Compound & Space group & Case & observed & Theory & Remark & Highest phonon wavenumber at q = 0 (without LO–TO splitting) [cm-1] \\
\hline
ZrCo$_{2}$As$_{2}$ & I4/mmm & lattice parameters set to ZrCo$_{2}$P$_{2}$ values & - & r2SCAN meta-GGA & without LO-TO splitting & 405 \\
chalcopyrite CdGeP2 & I-42d & - & - & r2SCAN meta-GGA & without LO-TO splitting & 383 \\
Ta$_{3}$Ru$_{4}$Cu & Pmmm & - & - & MACE-MPA-0 (machine-learned potential) & without LO-TO splitting & 226 \\
YScAlN$_{3}$ & P3m1 & uniaxial strain ε = -0.8% along [1-100] & - & r2SCAN meta-GGA & without LO-TO splitting & 684 \\
CaVO2 & R-3m & - & - & HSE06 hybrid DFT & not the ground state; without LO-TO splitting & 481 \\
InGa$_{2}$AlSb$_{4}$ & I-4 & uniaxial strain ε = +1% along [110] & - & r2SCAN meta-GGA & without LO-TO splitting & 298 \\
SrGeSb$_{2}$O$_{8}$ & C2/m & - & - & HSE06 hybrid DFT & without LO-TO splitting & 856 \\
Mn$_{2}$CoGa & P4mm & - & - & HSE06 hybrid DFT & doubtful: it relaxed to a cell whose proportions differ from the given one's by over 8%; without LO-TO splitting & 236 \\
GaAl3Sb4 & Cm & - & - & r2SCAN meta-GGA & without LO-TO splitting & 335 \\
spinel CdGa2O4 & Fd-3m & - & - & HSE06 hybrid DFT & without LO-TO splitting & 726 \\
C$_{13}$H$_{12}$N$_{2}$O$_{2}$ & P-1 & pressurized to 3 GPa & - & HSE06+D3(BJ) & without LO-TO splitting & 3272 \\
MnFeAl$_{2}$ & P4/mmm & - & - & r2SCAN meta-GGA & doubtful: it relaxed to a cell whose proportions differ from the given one's by over 8%; without LO-TO splitting & 345 \\
VN$_{2}$S$_{6}$ & R3 & +1.5% (0001) biaxial strain & - & r2SCAN+D3(BJ) & without LO-TO splitting & 752 \\
tetragonal strontium titanate & I4/mcm & - & SrTiO3 (cubic perovskite, Pm-3m): highest zone-centre phonon = 544 cm⁻¹ (single crystal, 300 K, infrared ellipsometry) & r2SCAN meta-GGA & has imaginary modes; without LO-TO splitting & 835 \\
ZrTiAu & I4mm & - & - & DFT (PBEsol) & without LO-TO splitting & 256 \\
CuMgNiF$_{6}$ & P4$_{2}$nm & - & - & r2SCAN+U & has imaginary modes; without LO-TO splitting & 544 \\
BSe & P-3m1 & - & - & PBEsol+D3(BJ) & without LO-TO splitting & 1046 \\
Ir2CuAl4 & R-3m & - & - & HSE06 hybrid DFT & without LO-TO splitting & 368 \\
SnGeO$_{4}$ & Cmmm & - & - & DFT (PBEsol) & without LO-TO splitting & 774 \\
TaVIr6Al4 & I4/mmm & +1.2% uniaxial strain along [001] & - & r2SCAN meta-GGA & without LO-TO splitting & 394 \\
UGa$_{2}$ & P6/mmm & - & - & r2SCAN meta-GGA & doubtful: the cell's symmetry or starting geometry may have kept it from a lower structure; without LO-TO splitting & 162 \\
zinc oxide & F-43m & uniaxial strain ε = -1.2% along [001] & unstrained ZnO (P63mc): highest zone-centre phonon = 551.7 cm⁻¹ (single crystal, 10 K, inelastic neutron scattering) & HSE06 hybrid DFT & without LO-TO splitting & 391 \\
AuPS$_{2}$ & Pm & - & - & PET-MAD-S 1.6+D3(BJ) (machine-learned potential) & without LO-TO splitting & 559 \\
B$_{2}$PAs & P-4m2 & pressurized to 16 GPa & - & DFT (PBEsol) & without LO-TO splitting & 829 \\